NaCsCl2 [P4/nmm, tetragonal] | optPBE-vdW | mean atomic volume: 33.3 Å³ per atom
In2Zr5Sc [Pbam, orthorhombic] | r2SCAN | mean atomic volume: 22.3 Å³ per atom
Fe23O25 [P-1, triclinic] | r²SCAN+U | mean atomic volume: 10.3 Å³ per atom
Ga2CdAu2La [P-3m1, trigonal] | PBEsol | mean atomic volume: 20.5 Å³ per atom
Ga7Co2Mg3 [C2/c, monoclinic] | r2SCAN | mean atomic volume: 16.2 Å³ per atom
CoTa2 [I4/mcm, tetragonal] | HSEsol | mean atomic volume: 14.9 Å³ per atom; vs expt.: volume 15.49 Å³/atom (diffraction)
WTiC2 [P63/mmc, hexagonal] | r2SCAN | mean atomic volume: 10.2 Å³ per atom
Al6YSi18O2N30 [P1, triclinic] | r2SCAN | mean atomic volume: 10.7 Å³ per atom